Calculated properties

When rock-salt calcium sulphide is calculated with DFT-PBEsol, the lattice constant a is 5.632 Å, the density ρ is 2.683 g cm⁻³, the average nearest-neighbor distance is 2.816 Å and the average distance d_avg from Ca to the 6 nearest atoms is 2.816 Å. Measurements on it find a = 5.68 Å (NaCl type, 298 K) and a density of 2.594 g/cm³ (NaCl type, powder, 299 K, X-ray diffraction).
When NaTl-type LiZn is calculated with DFT-PBEsol, the lattice constant a is 6.056 Å, the density ρ is 4.326 g cm⁻³ and the average nearest-neighbor distance is 2.622 Å. In the lab, it shows a = 6.222 Å (NaTl type (B32)).
We ran DFT-PBEsol on δ-titanium dihydride in Fm-3m, No. 225 (at 6 GPa) and found that its lattice constant a is 4.323 Å, its density ρ is 4.102 g cm⁻³, its average nearest-neighbor distance is 1.872 Å, its minimum distance from H to its nearest neighbors is 1.872 Å, its longest H bond length in the first coordination shell is 1.872 Å and its volumetric strain is -3.618 %. Measurements on TiH2 (CaF2 type, Fm-3m) at ambient pressure find a = 4.448 Å. Measurements on TiH2 (fcc, Fm-3m) at ambient pressure find a density of 3.75 g/cm³.
When A15 V3Sn in Pm-3n is calculated with DFT-PBEsol, the lattice constant a is 4.900 Å, the density ρ is 7.664 g cm⁻³ and the average nearest-neighbor distance is 2.522 Å. As measured, V3Sn (Pm-3n) has a = 4.98 Å (diffraction).